Computed values

Q: What does LDA give for MgGa2SiN4 in I-42m (+1.5% biaxial strain in the (001) plane)?
A: The computed Eg is 2.79 eV.

Q: What does rMS-RPBEl give for GaNiLa2Si2 in Imm2?
A: The computed Eg is 0.00 eV.

Q: What does HSE give for GaSc2Sr2BaLiAs2O5 in Imma?
A: The computed Eg is 2.12 eV.

Task: estimate the HSE result for TaAlKO3F3 in I212121.
Answer: computed Eg 6.14 eV

Q: What does r2SCAN+U+rVV10 give for V3LiI8 in R-3m?
A: The computed Eg is 0.00 eV.

Q: What does HSE give for CdLiFrPo2 in I-4m2?
A: The computed Eg is 1.31 eV.

Q: What does HSE give for TlCs2SbF6 in R3?
A: The computed Eg is 4.89 eV.

Task: estimate the HSE result for Na4Pa3NpN8 in R-3m.
Answer: computed Eg 2.18 eV

Task: estimate the HSE result for CuSm2NaS4 in Cmcm (remark: 4f levels left out).
Answer: computed Eg 1.80 eV

Task: estimate the HSE result for ScLa2Na3Se6 in C2/m.
Answer: computed Eg 2.68 eV

Task: estimate the GW (G₀W₀@r2SCAN) result for FeBaAsO6 in P312 (remark: not the ground state).
Answer: computed Eg 2.36 eV

Task: estimate the HSE result for Sn2PbBaSe4 in P2/m.
Answer: computed Eg 0.74 eV

Q: What does HSE give for InK3Se3 in C2/m?
A: The computed Eg is 2.92 eV.

Task: estimate the HSE result for Ag2MgC2O6 in C2/m.
Answer: computed Eg 3.03 eV

Q: What does HSE give for BaCa2F6 in C2/m?
A: The computed Eg is 8.33 eV.

Q: What does r²SCAN give for NaSbTe2 in C2/c (remark: doubtful: so small a gap may close between the k-points)?
A: The computed Eg is 0.04 eV.
As measured, NaSbTe2 (alloy, Fm-3m) has a band gap of 0.47 eV.